DFT results

Sr2Pt2Cd (space group Immm) / r2SCAN+rVV10, harmonic / maximum phonon frequency (dispersion-corrected r2SCAN) 171 cm^-1 / phonon entropy at 298 K from r²SCAN with van der Waals corrections 227.0 J/(mol K) / ω of the most imaginary phonon mode (vdW-corrected r2SCAN, negative, 0 if absent) 0 cm^-1 / single-axis r.m.s. atomic displacement √⟨u²⟩ of Pt at T = 0 K (r2SCAN with van der Waals correction) 0.03593 angstrom / r²SCAN average force constant of platinum 83 N/m / RMS displacement of Pt along one axis at 298 K (r2SCAN) 0.102 angstrom
Ni7Cu (space group Fm-3m) / DFT-r2SCAN / E_above_hull 28 meV atom⁻¹ / cohesive energy 4.53 eV/atom / D(EF) 1.11 per eV per atom / Sommerfeld parameter γ from the bare DOS at EF 20.96 mJ/(mol K²) / ρ 9.29 g cm⁻³
RhCo2Pt (space group I-4m2) / PBEsol+DMFT / electronic specific-heat coefficient γ 47.72 mJ/(mol K²)
BaCu4P2 (space group Cmmm) / DFT-r2SCAN / E_above_hull 0.0 meV atom⁻¹ / cohesive energy 3.97 eV/atom / D(EF) 0.38 per eV per atom / Sommerfeld parameter γ from the bare DOS at EF 6.30 mJ/(mol K²) / ρ 6.21 g cm⁻³
Ti2GaN (space group R3m) / DFT-r2SCAN / E_above_hull 29 meV atom⁻¹ / cohesive energy 5.55 eV/atom / D(EF) 0.43 per eV per atom / Sommerfeld parameter γ from the bare DOS at EF 4.00 mJ/(mol K²) / ρ 5.77 g cm⁻³ [expt.: Ti2GaN (hexagonal, P63/mmc): density = 5.75 g/cm³ (from lattice parameters)]
Fe2CuGe2 (space group Pmma) / PBEsol+DMFT at 600 K with a fixed double counting / magnetic-ion PDOS normalized to the total DOS at the poorer DMFT gap edge (0 when the gap is absent or determined by a wide band) 0.00 % / electronic heat capacity coefficient by DMFT 25.5 mJ/(mol K²) [expt.: Sommerfeld coefficient = 25.2 mJ/(mol K²) (at a low temperature, from the heat capacity, on a polycrystal)]
Cu3Sn (space group I4/mmm) / DFT-r2SCAN / E_above_hull 68 meV atom⁻¹ / cohesive energy 3.67 eV/atom / D(EF) 0.22 per eV per atom / Sommerfeld parameter γ from the bare DOS at EF 2.08 mJ/(mol K²) / ρ 9.17 g cm⁻³ / SOC-corrected formation energy 0.069 eV/atom [expt.: Cu3Sn (orthorhombic Cu3Ti type, Pmmn): density = 8.9 g/cm³; Cu3Sn (phase not stated): formation enthalpy = -0.087 eV/atom (298 K)]
UPdPt6 (space group P4/mmm) / DFT-r2SCAN / E_above_hull 6 meV atom⁻¹ / cohesive energy 5.95 eV/atom / D(EF) 0.72 per eV per atom / Sommerfeld parameter γ from the bare DOS at EF 13.68 mJ/(mol K²) / ρ 19.18 g cm⁻³ / SOC-corrected formation energy -0.499 eV/atom
LaAuAl4Ge2 (space group R-3m), element: Au / r2SCAN, harmonic, at constant volume / lattice specific heat at 298 K in the harmonic approximation (r2SCAN) 183.2 J/(mol K)
YScSb2 (space group P4/mmm) / r2SCAN+rVV10 / E_above_hull 39 meV atom⁻¹ / cohesive energy 4.77 eV/atom / D(EF) 0.13 per eV per atom / Sommerfeld parameter γ from the bare DOS at EF 1.20 mJ/(mol K²) / ρ 5.70 g cm⁻³ / SOC-corrected formation energy -1.231 eV/atom
Ca8Pd2Sb (space group C2/m) / DFT-r2SCAN / E_above_hull 105 meV atom⁻¹ / cohesive energy 2.98 eV/atom / D(EF) 0.55 per eV per atom / Sommerfeld parameter γ from the bare DOS at EF 14.3 mJ/(mol K²) / ρ 3.17 g cm⁻³ / SOC-corrected formation energy -0.491 eV/atom
Li2PaPuSe4 (space group P2/m) / DFT-r2SCAN / E_above_hull 26 meV atom⁻¹ / cohesive energy 4.50 eV/atom / D(EF) 0.36 per eV per atom / Sommerfeld parameter γ from the bare DOS at EF 6.80 mJ/(mol K²) / ρ 6.93 g cm⁻³ / SOC-corrected formation energy -1.620 eV/atom